Formula  Symmetry  System  Method  Remark  Result  observed
ZrTiAs  I4/mmm  -  DFT-PBE  -  magnetic moment 0.0 μ_B/atom  -
TlBO3  R-3c  -  G0W0 with spin-orbit coupling  -  theoretical bandgap energy 2.5 eV  -
Ni4SiGe3  P21/m  -  DFT (LDA)  -  mean atomic volume 12 Å³/atom  -
KPaF6  R3  -  DFT (r2SCAN)  -  heat of formation -3.8 eV atom⁻¹  -
PdLu₂O₄  Cmce, no. 64  -  Boltzmann equation in r²SCAN  -  ratio of coherence conductivity κc to total lattice thermal conductivity κL at 300 K (BTE with the r2SCAN functional) 3 %; directionally averaged lattice contribution to the thermal conductivity at 300 K (DFT, r2SCAN) 14.4 W/(m·K); κL anisotropy (max/min) at 300 K from the r²SCAN phonon BTE 2.35; lattice contribution to the thermal conductivity along the least conducting axis at 300 K, calculated by solving the BTE with the r²SCAN functional 8.00 W/(m·K); average frequency-normalised phonon linewidth at 300 K (Boltzmann transport, r2SCAN) 1.4 %  -
Ru₃SrC  Pm3̄m, no. 221  -  DFT (r2SCAN)  -  ρ_calc 9.02 g/cm³; E_coh 5.26 eV atom⁻¹; DOS(EF) 0.85 per eV per atom  -
Bi₉Sn₂Cd₇La₂  Cm, no. 8  no spin  DFT (r2SCAN)  -  ρ_calc 7.72 g/cm³; E_coh 2.30 eV atom⁻¹; DOS(EF) 0.395 per eV per atom  -
PbLi₄  R3̄m, no. 166  -  DFT (r2SCAN)  -  ρ_calc 4.18 g/cm³; E_coh 2.17 eV atom⁻¹; DOS(EF) 0.20 per eV per atom  -
Cd₃Pt₄Zr₂Li₆  I4/mmm, no. 139  -  a learned potential, on a structure that the potential relaxed and DFT didn't  -  equilibrium volume V0 from ML force field relaxation only (no DFT relaxation) 16.42 Å³/atom; MLFF formation energy E_form of the MLFF-optimised structure without DFT re-optimisation -0.540 eV atom⁻¹; MLIP energy above competing phases (MLIP-relaxed structure, no DFT relaxation) 32 meV per atom  -
A15 Mo3Ge  Pm-3n  -  DFT-PBEsol  -  GH 130.3 GPa; VRH Young's modulus 334.7 GPa; c11 471.5 GPa; c12 152.5 GPa; c44 113.8 GPa; Poisson's ratio (Voigt–Reuss–Hill average) 0.284  -
manganese ferrite  C2/m, no. 12  -  r²SCAN+U  -  ρ_calc 4.93 g/cm³  MnFe2O4 (Fd-3m): density = 4.99 g/cm³ (polycrystal, X-ray density)
FeTlSe₂  C2/m, no. 12  -  DFT-PBE  -  largest site-resolved magnetic moment 2.71 μ_B; volume magnetization μ0M 0.00 T; energy advantage of parallel spin alignment over the best alternative arrangement -402 meV per magnetic atom  ordered moment = 2.1 μB (for Fe, give or take 0.2)
KLiLu2Te4  R-3m  -  r²SCAN+rVV10  -  heat of formation -1.5 eV atom⁻¹  -
SnNb₃S₈  -  isolated sheet  DFT-PBEsol  doubtful: the cell and its end members may not have kept one structure  enthalpy of mixing from the two-dimensional end members SnS₂ and NbS₂ of the same structure type 86.51 meV per atom  -
In₄CuAg(110)  Cmme, no. 67  9.4 Å film  optB88-vdW  -  DOS near EF (about ±0.2 eV) 0.419 states/eV per atom  -
thallium bismuth telluride  R3̄m, no. 166  -  DFT-PBEsol  -  lowest zone-center optical phonon frequency (negative if imaginary) 49.17 cm-1; directionally averaged lattice thermal conductivity κL at 300 K 1.327 W/(m·K); phonon thermal conductivity κph in the plane normal to c at 300 K 1.349 W/(m·K); lattice thermal conductivity parallel to c (300 K) 1.284 W/(m·K); average lattice thermal conductivity of the isotopically pure crystal at 300 K 1.329 W/(m·K)  -
IrCu  P3̄m1, no. 164  -  SevenNet-0 (machine-learned potential)  without LO-TO splitting  top zone-centre optical mode 193 cm-1  -
GeSc₂Se₂Te₂  Imm2, no. 44  -0.5% uniaxial strain along [010]  DFT-PBEsol  -  theoretical lowest direct bandgap 0.226 eV  -
ScLiRb₂F₆  Fm3̄m, no. 225  -  r²SCAN0  -  heat of formation -3.7 eV atom⁻¹  -
Ba2Ag3Cd  Imm2  -  DFT-PBEsol  -  relative temperature coefficient of the electron-phonon resistivity, d(ln ρ)/dT, at 300 K 0.34 % per K  -
MgCdZnTe3  P3m1  -  DFT (LDA)  -  heat of formation -0.5 eV atom⁻¹  -
BeNaBO₃  Cc, no. 9  -  r²SCAN+rVV10  -  ρ_calc 2.07 g/cm³; energy relative to competing phases 152 meV per atom; E_coh 5.82 eV atom⁻¹  -
full-Heusler FeCo₂Si  -  -  DFT-PBE  -  largest site-resolved magnetic moment 2.79 μ_B; volume magnetization μ0M 1.44 T; abs(P(EF)) 51 %; energy advantage of parallel spin alignment over the best alternative arrangement 96 meV per magnetic atom  ordered moment = 2.6 μB (L2_1 full Heusler, for Fe, 300 K, XMCD at L2), saturation magnetisation = 1.546 T (bulk)
CrVSi₄  P4/mmm, no. 123  -  DFT (r2SCAN)  -  G-modulus 165 GPa; Young's modulus 388 GPa  -
Ir₄K₃Ge₄  I4̄3m, no. 217  -  r²SCAN+rVV10  -  heat of formation -0.2 eV atom⁻¹  -
CrB-type vanadium monoboride  Cmcm, no. 63  -  DFT-PBE  -  ρ_calc 5.65 g/cm³; energy relative to competing phases -53 meV per atom; E_coh 6.67 eV atom⁻¹; DOS(EF) 0.31 per eV per atom  density = 5.6 g/cm³ (specific gravity)
CaRu3B2  P6/mmm  -  DFT-PBEsol  -  ρ_calc 7.83 g/cm³; DOS(EF) 1.00 per eV per atom  -
Ta₂BaLi₂O₇  I4/mmm, no. 139  -  DFT (r2SCAN)  -  energy separation to the next band at the valence band maximum 0.10 eV; smallest splitting between the lowest and next conduction bands near the conduction band minimum 0.07 eV; minimum splitting between the top two valence bands near the VBM 0.00 eV  -
Sc₂SeTe₂  -  isolated sheet, two layers, parallel, Te over Te  DFT (LDA)  doubtful  conduction band minimum below the vacuum level 5.3 eV  -
NbRhSr₂O₆  P2₁/m, no. 11  -  DFT (r2SCAN)  -  heat of formation -2.7 eV atom⁻¹  -
RbO₃Br  R3m, no. 160  -  PET-OMAD-S (machine-learned potential)  -  c44 12.75 GPa; Poisson's ratio (Voigt–Reuss–Hill average) 0.236; longitudinal sound velocity vl (polycrystalline) 2.986 km s⁻¹; aggregate shear-wave velocity VS 1.755 km s⁻¹; Debye characteristic temperature from elastic data 222.0 K  -
A15 trivanadium silicide  Pm3̄n, no. 223  -  DFT-PBEsol  -  lowest zone-center optical phonon frequency (negative if imaginary) 95.67 cm-1  -